First-principles data

LaSiBi [Cmcm] / r²SCAN+rVV10 / ħω_p (intraband, unscreened) 3.40 eV / smallest principal value of unscreened ħω_p 2.83 eV / lowest plasmon excitation energy 13.65 eV / solar absorptance α$_s$ (opaque) 47 % / luminous transmittance T$_{lum}$ for a 10 nm thin film 28 % / spectral width of the indefinite-permittivity range 0.00 eV
monoclinic MoO$_2$(10$\bar{1}$) on top of cubic PbSe(110) / r²SCAN+rVV10 / minimum distance across the interface d$_{min}$ 2.29 angstrom
Sc4Rh5Zn [P4/mmm] / DFT (r2SCAN) / absorption cross section per unit volume of a small sphere in water from 400 to 700 nm 21 μm²/μm³ / absorption cross section per unit volume of a small sphere in water from 700 to 1350 nm 5.3 μm²/μm³
ordered Hf$_{0.5}$Zr$_{0.5}$O$_2$ [Cmmm] / DFT (r2SCAN) / average phonon frequency of the Hf atoms 153 cm⁻¹ / average phonon frequency of the Zr atoms 219 cm⁻¹ / average phonon frequency of the O atoms 433 cm⁻¹
RuLu$_2$O$_5$ [P2$_1$/c] / DFT (r2SCAN) / V/N 12.0 Å³/atom
HfSeS$_2$ [P2$_1$/m], carriers: electrons / hybrid DFT (HSE06) / smallest principal electron effective mass (HSE06) 0.14 m_0 / maximum eigenvalue of the electron effective mass tensor at the HSE06 level 3.93 m_0 / assured electron DOS mass m$_{de}$ calculated with the HSE06 hybrid functional 0.89 m_0 / HSE06 conduction-band complexity factor 4.4 / assured n-type complexity factor calculated with the HSE06 hybrid functional 4.3 / minimum same-k energy spacing from the lowest conduction band to the next near the conduction band minimum in HSE06 0.21 eV
Sr4YTe5 [I4/m] / r²SCAN+rVV10 / avg. Bader charge (Sr) 1.44 e / avg. Bader charge (Y) 1.79 e / avg. Bader charge (Te) -1.51 e
Ga$_6$VTi$_5$ [Immm] / DFT (r2SCAN) / K$_0$ 122 GPa
HfZrNi [Cm] / DFT (r2SCAN) / density of states at the Fermi energy including spin-orbit interaction 0.91 per eV per atom / cohesive energy with SOC 5.69 eV per atom
Sn$_2$Be$_2$As$_3$P [C2], V$_{\mathrm{Sn}}$, optimal growth conditions for forming the defect / r²SCAN with HSE06 band edges / formation energy for E$_F$ in the middle of the band gap 2.06 eV
BaMgAg2As2O8 [P-3] / LAK / average electron effective mass 0.36 m_0
MgHfP2 [R-3m] / DFT (r2SCAN) / density of states at the Fermi energy including spin-orbit interaction 0.13 per eV per atom / cohesive energy with SOC 4.68 eV per atom
cubic calcium fluoride, nearest-neighbor V$_{\mathrm{F}}$–Na$_{\mathrm{Ca}}$ pair / hybrid DFT (HSE06) (remark: shallow levels aren't counted) / maximum stable charge 1 e / lowest stable charge state q$_{min}$ -2 e
Ti$_4$Ba$_2$O$_9$F$_2$ [C2/m], Cl$_{\mathrm{O}}$, Wyck. 2a, frac. coords. 0 0 0 / r²SCAN with HSE06 band edges (remark: further charges may be stable) / (+1/0) defect level above the top of the valence band 3.62 eV / (+1/0) defect level below the bottom of the conduction band 0.49 eV
C$_{18}$H$_{10}$CuN$_4$O$_4$ [P$\bar{1}$] / r²SCAN+rVV10 / E_above_hull 247 meV/atom / crystal binding energy relative to isolated atoms 5.48 eV per atom / D$_{calc}$ 1.87 g/cm³
Pd$_5$La$_2$Ge$_2$ [P4/mmm], pH: 7 / a Pourbaix diagram (r²SCAN, with tabulated energies of ions and oxides) / Pourbaix decomposition energy at pH 7 and 1.23 V 3.08 eV per atom / fraction of non-O, non-H atoms dissolved or released as gas at pH 7 and 1.23 V 44 % / volume of O-bearing solid corrosion products normalized to the volume of material consumed (pH 7, 1.23 V) 0.7